Simulation summary

According to LDA+U, orthorhombic Hf1 O3 Pb1 (Ima2, orthorhombic) has an average volume per atom of 15 Å^3/atom. In experiments on Hf1 O3 Pb1 (Pbam), the volume is 13.97 Å³/atom (diffraction).
According to r2SCAN+rVV10, trigonal Cl1 Ga1 Mg1 S2 (P321, trigonal) has an average volume per atom of 22 Å^3/atom.
According to DFT (r2SCAN), SmTi4N6 (C2/m) has an average volume per atom of 11 Å^3/atom.
At the DFT (r2SCAN) level, monoclinic Ag4 Al2 Zn5 (P2/m, monoclinic) shows an average volume per atom of 16 Å^3/atom.
At the PET-OMAD-S (machine-learned potential) level, monoclinic Cu1 O3 V1 (Cm, monoclinic) shows an average volume per atom of 15 Å^3/atom.
At the r2SCAN+rVV10 level, orthorhombic As2 Ca1 Cs2 Mg1 (Ibam, orthorhombic) shows an average volume per atom of 33 Å^3/atom.
According to DFT-PBEsol, tetragonal Co1 F2 (P4₂/mnm, tetragonal) has an average volume per atom of 11 Å^3/atom. In experiments on it, the volume is 11.69 Å³/atom (diffraction).
According to PBE0, cubic F48 Mg1 Sn7 Ti8 (Fm-3m, cubic) has an average volume per atom of 19 Å^3/atom.
At the EAM (force field) level, orthorhombic Cu5 Pt1 Ta1 Ti1 (Pmm2, orthorhombic) shows an average volume per atom of 13 Å^3/atom.
At the r2SCAN+rVV10 level, monoclinic Ag1 Br5 Ga1 Li1 (C2/c, monoclinic) shows an average volume per atom of 28 Å^3/atom.
According to hybrid DFT (HSE06), trigonal C4 Ge2 Si5 Sn1 (P3m1, trigonal) has an average volume per atom of 14 Å^3/atom.
According to TPSS, SrCd2As2 (P-3m1) has an average volume per atom of 26 Å^3/atom.